DFT results

crystal; symmetry; case; theory; remark; E_vac − E_CBM [eV]; measured
Hf3Zr2S9Se; #8; sheet, 2L; rVV10; -; 5.35; -
Al3PAsSb; #8; (010) facet, t_film = 6.1 Å; GGA-PBEsol; -; 5.16; -
TiO2-B; -; (001) facet, t_film = 18.8 Å; PW91; -; 4.23; TiO2 (rutile, P42/mnm): surface electron affinity = 4 eV (single crystal, vacuum-reduced n-type, derived using Au work function 4.9 eV, Au Schottky barrier height)
θ-Al2O3; -; (001) facet, t_film = 16.5 Å; GGA-PBE; -; 3.75; Al2O3 (phase not stated): surface electron affinity = 1.92 eV
ScSbTe3; -; sheet; PBE+D3(BJ); doubtful; 3.39; -
MoS2; -; sheet, +1.6% uniaxial strain in its plane, at right angles to a shortest lattice vector; HSE06@PBE; -; 3.80; -
Si; -; (001) facet, H-passivated thin film, t = 6.8 Å; GGA-PBEsol; -; 3.68; -
SnGeSb4Te8; -; sheet; GGA-PBEsol; doubtful; 4.74; -
Sb2Te3; #166; sheet, 2L; HSE; -; 4.24; -
antifluorite K2O; Fm-3m; (110) surface, 11.2 Å film; PBE+D3(BJ); -; 1.40; -
zinc-blende CdSe; #216; (110) facet, t_film = 6.6 Å; HSE06@PBE; -; 3.96; CdSe (P63mc): surface electron affinity = 4.95 eV (approximate value)
CdSn2Te3; #164; (10-10) facet, t_film = 3.9 Å; GGA-PBE; -; 4.19; -
zinc-blende ZnS; #216; (110) facet, t_film = 9.6 Å; HSE06@PBE; -; 3.45; surface electron affinity = 3.8 eV ((110) face, photoemission ionisation energy minus band gap)
MoSe2; -; sheet, two layers, parallel, Se over Se; GGA-PBE; -; 3.88; -
ilmenite-type ZnSnO3; -; (10-11) facet, t_film = 8.9 Å; GGA-PBE; -; 5.57; -
PtSe2; -; sheet, bilayer, 0° twist, Se atop Se; r²SCAN+rVV10; -; 4.61; -
In5GaP6; P31m; (10-10) surface, 12.5 Å film; HSE06@PBE; -; 3.80; -
Mo2SeS3; -; sheet; GGA-PBEsol; -; 4.06; -
rock-salt ScN; #225; (110) facet, t_film = 9.6 Å; RPBE; -; 2.72; -
SnPS3; -; sheet; HSE06@PBE; -; 3.92; -
BiSb3Te6; #6; sheet, 1L; DFT-LDA; -; 4.48; -
Tl2O; -; sheet; DFT-LDA; -; 4.51; -
Pb3STe2; I4/mmm; (100) surface, 8.9 Å film; GGA-PBEsol; -; 4.04; -
SbPbAsO6; #149; (11-20) facet, t_film = 10.4 Å; GGA-PBE; -; 4.77; -
TaAs; #109; (100) facet, t_film = 3.4 Å; GGA-PBE; -; 4.78; -
GeAsSe; -; neutral Se vacancy in a sheet, 24-atom cell; GGA-PBEsol; doubtful; 4.37; -
Li2HOI; Pnma; (001) surface, 13.2 Å film; r²SCAN; -; 1.67; -
In4NAs3; #160; (11-20) facet, t_film = 10.2 Å; DFT-LDA; -; 4.78; -
In2AlSb3; P3m1; (11-20) surface, 4.5 Å film; PBE0@PBE; -; 3.13; -
SnHfS2Se2; -; sheet; r²SCAN; doubtful; 6.22; -
BiCuSeO; P4/nmm; (100) surface, 4.0 Å film; GGA-PBE; -; 3.49; -
alpha-ZrNI; Pmmn; sheet, 1 layer; r²SCAN+D3(BJ); -; 4.42; -